DFT results

- 1T-SnSe2 [P-3m1]: G0W0 with spin-orbit coupling calculated band gap E_g 1.07 eV; vs lab value: band gap 1.2 eV (300 K, optical absorption)